Simulation summary

r2SCAN gives IrCuBe2 (space group P4/mmm) a r2SCAN square-wire resistivity ρ (w = 8 nm, T = 300 K) of 19.4 uOhm cm.

PBEsol gives TlKO2 (space group R-3m, No. 166) a crystallographic density D_x of 7.361 g cm⁻³, an average nearest-neighbour interatomic distance of 2.416 Å, a unit-cell parameter a of 3.445 Å, a c-axis length of 18.14 Å and an average distance from the K site to its 6 nearest neighbors of 2.700 Å. Experimentally, it has a = 3.427 Å (CsCl2I type).

HSE06+D3 gives UTeO6 (space group P2_1/c, No. 14) a theoretical direct gap E_g^dir of 3.46 eV, a crystallographic density D_x of 6.82 g cm⁻³ and a ΔE vs. competing phases of 36 meV per atom.

mBJ gives NaNCO (space group R3m, No. 160) (under biaxial strain of +0.5% in the (0001) plane) an average electron effective mass of 0.71 m0.

r2SCAN predicts that CuPd2Mg (space group Fm-3m, No. 225) has a bulk elastic modulus of 137 GPa.

r2SCAN+rVV10 gives SeO2 (selenium dioxide) (space group Cmce, No. 64) a net magnetization of 0.00 μB per atom.

r2SCAN predicts that Ni2ThGe2 (space group I4/mmm, No. 139) has a crystallographic density D_x of 9.81 g cm⁻³, a ΔE vs. competing phases of 21 meV per atom, a cohesive energy (E_coh) of 5.32 eV/atom and a density of states at the Fermi level of 0.50 per eV per atom.

GLLB-SC predicts that Zn2Cd2SeSTe2 (space group P3m1, No. 156) has a hole eff. mass (directional harmonic avg.) of 0.266 m0.

r2SCAN gives WVC (space group I-4m2, No. 119) an average volume per atom of 11.8 Å³ per atom.

PBEsol predicts that ScAlGe (space group Cmcm) (wavelength: 250, thickness: 10) has a minimum plasma energy over polarizations of 3.38 eV, a second-largest principal plasma energy ħω_p as a fraction of the largest of 0.88, an optical reflectivity at a wavelength of 250 nm of 58 %, a plasmonic quality factor −ε_1/ε_2 at 250 nm of 0.51, a L* of 79 and a red–green coordinate a* of 1.

PET-OMat-S (machine-learned potential) predicts that zinc-blende ZnSe (space group F-43m) (+2% uniaxial strain along [001]) has an orientation-averaged phonon thermal conductivity at room temperature of 14.85 W/mK, an in-plane (⊥ c) lattice thermal conductivity at room temperature of 14.52 W/mK, a κ_L,c(300 K) of 15.51 W/mK and a mean κ_lat of the monoisotopic crystal at room temperature of 15.65 W/mK. Experiment gives unstrained ZnSe (F-43m) a thermal conductivity of 19 W/(m K) (300 K). Experiment gives unstrained ZnSe (sphalerite, F-43m) a thermal conductivity of 19 W/(m K).

HSE06@PBE gives ringwoodite (magnesium orthosilicate) (-2.4% uniaxial deformation along [110], cell otherwise fixed) a theoretical smallest direct gap of 7.157 eV. Experiment gives unstrained Mg2SiO4 (forsterite, Pnma) a band gap of 8.7 eV (300 K, normal-incidence specular reflectance).

PBE predicts that VNb4Si (space group P4/mcc, No. 124) has an average volume per atom of 16.9 Å³ per atom.

r2SCAN predicts that W3ZrN4 (space group Pm-3m, No. 221) (keeping the ZrTi3N4 lattice) (remark: doubtful) has a density of electronic states g(E) within roughly 0.2 eV on either side of the Fermi level of 0.522 states/eV per atom.

PBEsol predicts that wurtzite ZnO (space group P63mc) (remark: without LO-TO splitting) has a maximum zone-center phonon frequency (no LO-TO splitting) of 532 cm-1. Measurements on ZnO (P63mc) find a highest zone-centre phonon of 552 cm⁻¹ (the silent B1 mode, at 10 K, by inelastic neutron scattering, on a single crystal).

r2SCAN+rVV10 gives CsCo2S2 (space group I4/mmm) a theoretical energy band gap of 0.00 eV.

r2SCAN predicts that Sr7W4O19 (space group C2) (remark: without LO-TO splitting) has a maximum zone-center phonon frequency (no LO-TO splitting) of 884 cm-1.

r2SCAN predicts that CuBiS2 (space group R-3m, No. 166) has a net magnetization of 0.00 μB per atom.

r2SCAN+D4 gives CuAlBr4 (space group P-42c) a crystallographic density D_x of 4.01 g cm⁻³ and a ΔE vs. competing phases of -18 meV per atom.

r2SCAN gives Au9Y (space group P4/m, No. 83) (ISPIN = 1) an enthalpy of formation of -0.29 eV/atom.

r2SCAN, of the electrons alone, at long wavelengths gives Li2TiSiO5 (space group P4/nmm) an index of refraction (n) of 1.827 and a birefringence magnitude of 0.055.

r2SCAN gives γ-TiAl (space group P4/mmm) (remark: the magnetic order is undecided) a net magnetization of 0.00 μB per atom.

r2SCAN predicts that Ba(ClO2)2 (barium chlorite) (space group C2, No. 5) has an average volume per atom of 18.5 Å³ per atom.

PBEsol predicts that MoNbTiC2 (space group R3m, No. 160) has an average volume per atom of 11.9 Å³ per atom.

PBEsol gives Cs5ClBr4 (space group I4/m, No. 87) a static dielectric constant κ of 5.9.

r2SCAN gives Y2C2O10S (space group C2, No. 5) a crystallographic density D_x of 3.13 g cm⁻³, a ΔE vs. competing phases of 45 meV per atom and a cohesive energy (E_coh) of 6.00 eV/atom.

r2SCAN predicts that VLiF3 (space group R3c, No. 161) has an average volume per atom of 10.8 Å³ per atom.

r2SCAN predicts that PdBr2 (palladium(II) bromide) (space group Pnnm, No. 58) has a net magnetization of 0.00 μB per atom.

r2SCAN+rVV10 gives Zn4NaAs3 (space group Amm2, No. 38) an enthalpy of formation of -0.30 eV/atom.

PBE predicts that CuIr (space group P4/mmm, No. 123) has a density of electronic states g(E) within roughly 0.2 eV on either side of the Fermi level of 1.502 states/eV per atom and an average electron speed at the Fermi level of 3.489 10⁵ m/s.

PBE predicts that ScTaO4 (space group I-4m2) (on the lattice of YTaO4) (remark: doubtful) has an average electron effective mass of 0.54 m0.

r2SCAN predicts that Ga2ZnNi3 (space group P6/mmm, No. 191) has a crystallographic density D_x of 7.61 g cm⁻³, a ΔE vs. competing phases of 66 meV per atom, a cohesive energy (E_coh) of 3.81 eV/atom and a density of states at the Fermi level of 0.36 per eV per atom.